crystal	space group	case	theory	remark	result	observed
2H-WSSe	P63mc	2D sheet, N = 4 layers	PET-OMat-S+D3(BJ) (machine-learned potential)	-	energy of cleavage 0.59 J m-2	-
YbPd2	Fd-3m	-	DFT-r2SCAN	the magnetic order is undecided	net spin moment 0.00 μB per atom	-
Ra2CoPoO6	Fm-3m	-	r2SCAN+U	the magnetic order is undecided	net spin moment 0.00 μB per atom	-
Cu2IBr	P4/nmm	-	r2SCAN+rVV10	-	crystal density 5.85 g/cm^3; atomization energy per atom 3.03 eV per atom	-
BaCu2Se2	I4/mmm	ε_biax = -1.5% in the (001) plane	DFT-PBEsol	-	lowest Γ-point phonon frequency excluding acoustic modes (imaginary reported as negative) 65.84 cm-1	-
MgAl2	Fd-3m	-	DFT-r2SCAN	-	formation enthalpy -0.01 eV per atom	-
LiRhCl4	P2/c	-	DFT-r2SCAN	-	V/N 20.5 Å3/atom	-
rock-salt SrS	Fm-3m	-	GW (G0W0 from PBE)	-	computed Eg 3.80 eV	band gap 4.32 eV (an indirect gap, at an unstated temperature)
MgNi3C	Pm-3m	-	DFT-PBEsol	-	V/N 10.7 Å3/atom	-
InHfS2	R-3m	-	r2SCAN+rVV10, from the Fermi surface	-	mean plasma energy ħω_p 4.40 eV	-
1200 °C-grown Si with 10^19.1/cm³ Ga doping	-	-	r2SCAN	-	log10 of the free hole concentration p in cm⁻³ 19.10; supersaturation (μ − μ_sat) -0.599 eV	-
Al2BP3	P3m1	ε_biax = -1.6% in the (0001) plane	DFT-PBEsol	-	(0001) out-of-plane strain 0.736 %	-
NiRhAl2	P4/mmm	-	DFT-PBE	-	V/N 12.9 Å3/atom	-
Fr2NiPdF6	P4/mmm	-	r2SCAN+U	-	magnetisation μ0M 0.00 T; energy of the lowest non-ferromagnetic order relative to the ferromagnetic state -153 meV per magnetic atom	-
CdZnTe2	R3m	-	DFT-PBE	-	computed lowest direct band-gap energy E_dir 0.779 eV	-
antiperovskite Sr3NSb	-	under 3 GPa pressure	DFT-PBEsol	-	lattice parameter along the a axis 5.042 angstrom; crystal density 5.165 g/cm^3; average nearest-neighbour interatomic distance 2.730 angstrom; shortest Sr–X distance (X in the first shell) 2.521 angstrom; longest Sr–X distance (X = first-shell neighbor) 2.521 angstrom; volume change -5.120 %	Sr3NSb (cubic antiperovskite, Pm-3m) at ambient pressure: a = 5.173 Å